Computed values

rhombohedral Al₂(CN₂)₃ [#167] by r2SCAN -> mean longitudinal polar phonon 85 meV
tetragonal Ba₂Ca₂As₂O [#139] by r2SCAN+rVV10 -> bulk modulus 51 GPa
trigonal lithium iodide (LiI) [#164], uniaxially strained by -0.5% along [11̄00] by HSE06+D3 -> volume 32.5 Å³/atom; vs measured: unstrained LiI (Fm-3m): volume 27.00 Å³/atom (diffraction)
rhombohedral RbSmSe₂ [#166], at a temperature of 300 K by r2SCAN+rVV10 -> frequency below which heat is carried in 100 nm grains (50%) 59 cm-1, frequency below which heat is carried in 100 nm grains (90%) 135 cm-1
Mn2CoAl2B2 [Cmmm] by HSE06 -> theoretical band gap 0.00 eV
orthorhombic CsAgSiAs₂ [#67] by r2SCAN+rVV10 -> hole mass (along a) 0.12 m_e, hole mass (along b) 1.4 m_e, hole mass (along c) 2.3 m_e
rhombohedral gallium sesquisulfide (Ga₂S₃) [#160] by rev-vdW-DF2 -> volume 20.3 Å³/atom; vs measured: Ga2S3 (Cc): volume 21.34 Å³/atom (294 K, diffraction)
trigonal YCuZnAs₂ [#156], at a temperature of 300 K by r2SCAN -> frequency below which heat is carried in 100 nm grains (50%) 54 cm-1, frequency below which heat is carried in 100 nm grains (90%) 122 cm-1
rhombohedral Pb₄MgS₅ [#166] by HSE06 (remark: without LO-TO splitting) -> top optical phonon 287 cm-1
trigonal Sc₃Ir₂ [#164] by r2SCAN -> bulk modulus 127 GPa
PtAu2 [C2/m], +1.2% uniaxial strain along [100] by r2SCAN (remark: without LO-TO splitting) -> top optical phonon 156 cm-1
monoclinic tricalcium uranate (Ca₃UO₆) [#14] by r2SCAN -> vibrational free energy (50 K) 56 meV/atom, vibrational free energy (100 K) 54 meV/atom, vibrational free energy (200 K) 43 meV/atom, vibrational free energy (298 K) 24 meV/atom, vibrational free energy (600 K) -73 meV/atom, vibrational free energy (1000 K) -258 meV/atom
LuFe6Ge6 [P6/mmm] by r2SCAN -> field gradient Vzz (Lu) -2.05 ×10²¹ V/m², field gradient's asymmetry (Lu) 0.00, quadrupole coupling size (Lu) 173 MHz, highest NQR line (Lu) 37.1 MHz, field gradient Vzz (Fe) -3.13 ×10²¹ V/m², field gradient's asymmetry (Fe) 0.87
monoclinic MnTi₂O₅ [#15] by r2SCAN+U -> Neel temperature 28 K, mean field temperature 49 K, Curie Weiss temperature -45 K, magnon bandwidth 5.2 meV, fastest magnon speed 2.6 km/s, slowest magnon speed 1.1 km/s
CuNbO3 [P21/c], holes by r2SCAN + SOC (remark: The undoped crystal's own electrons and holes change the coefficient by 10 μV/K or more up to 10¹⁸ per cm³ at 600 K and up to 10²⁰ at 900 K, and the second set's often at heavier doping and lower temperature too. Those values, of which some even have their sign reversed, hang on the gap, and on giving electrons and holes the same relaxation time. r2SCAN usually makes a gap too narrow. HSE06 gives these bands a gap of 1.80 eV) -> Seebeck coefficient at 600 K (doping 1e+18 per cm³) 544 μV/K, Seebeck coefficient at 600 K (doping 1e+19 per cm³) 597 μV/K, Seebeck coefficient at 600 K (doping 1e+20 per cm³) 402 μV/K, Seebeck coefficient at 600 K (doping 1e+21 per cm³) 205 μV/K
(201) triclinic Zr₂MoO₆ surface [#2], top layer Zr₂MoO₆, then Zr₂MoO₆, from the bulk band edges by r2SCAN+U -> surface ionization energy 4.16 eV
hexagonal RuCo₄Cu₉ [#187], substitutional Ag on the Cu site (site 4 of 5), doped with 11.1% silver by PBEsol+SOC -> density of states within about 0.4 eV of the Fermi level 0.865 states/eV per atom, net spin moment of the cell 6.219 μB, largest spin moment on one atom 1.607 μB, largest orbital moment on one atom, in size 0.073 μB
half-Heusler YNiSb by r2SCAN -> mean linear thermal expansion (100 K) 7.8 ppm/K, mean linear thermal expansion (200 K) 10.5 ppm/K, mean linear thermal expansion (300 K) 11.1 ppm/K, mean linear thermal expansion (400 K) 11.3 ppm/K, mean linear thermal expansion (500 K) 11.5 ppm/K, mean linear thermal expansion (700 K) 11.6 ppm/K
orthorhombic BaZn₂Sb₂ [#62] by r2SCAN+rVV10 -> rms displacement along one axis at 0 K (Ba) 0.044 Å, rms displacement along one axis at 0 K (Zn) 0.051 Å, rms displacement along one axis at 0 K (Sb) 0.040 Å
Ba2SnTeS5 [Cmc21] by HSE06 -> theoretical band gap 0.00 eV
orthorhombic CsNa₂CuO₂ [#58] by r2SCAN -> nearest neighbours (Cu–O) 1.79 Å, nearest neighbours (Na–O) 2.28 Å, nearest neighbours (Cs–O) 3.21 Å
triclinic C₇H₉CuNO₇P₂ [#2] by r2SCAN+rVV10 -> hole mass (at 17° from a) 9.9 m_e, hole mass (at 18° from the normal to the ac plane) 20 m_e
Rh2Ir2Si3As [P21/c], (100) surface by r2SCAN -> work function 5.05 eV
trigonal SrRhTeO₆ [#163] by r2SCAN -> shear modulus 46.8 GPa, Young's modulus 122 GPa, Poisson ratio 0.30, density 5.42 g/cm³, hydrostatic bulk modulus 94.9 GPa, universal anisotropy index 0.91
tetragonal BaPtSb [#109] by r2SCAN+rVV10 -> bulk modulus 71 GPa
BaIrZn2Ge [P4/mmm], 193Ir Mössbauer spectrum by r2SCAN -> isomer shift against Ir metal (Ir) 0.24 mm/s
tetragonal zirconium orthosilicate (ZrSiO₄) [#141], (110)-plane biaxial strain: +2%, cell clamped out of plane by HSE06 -> theoretical band gap 6.22 eV; vs measured: unstrained ZrSiO4 (body-centred tetragonal, I41/amd): band gap 6.5 eV (approximate)
tetragonal YCoSi [#129] by r2SCAN -> colour CIELAB (L*) 74, colour CIELAB (a*) -2, colour CIELAB (b*) 8, colour CIELAB (C*) 9
orthorhombic Sr₂PdPtGe₆ [#38] by PBEsol -> lowest optical phonon at the zone centre (negative if imaginary) 79.22 cm⁻¹
Rb2KInBr4 [P2/m], -1% uniaxial strain along [001] by sX-LDA -> theoretical band gap 3.40 eV
monoclinic Na₂Ba₃Cr₄F₂₀ [#14] by r2SCAN+U -> volume 14.0 Å³/atom; vs measured: volume 14.05 Å³/atom (diffraction)
LaPtIn5 [P4/mmm] by r2SCAN -> reflectance (450 nm) 59 %, reflectance (550 nm) 63 %, reflectance (633 nm) 66 %, reflectance (650 nm) 66 %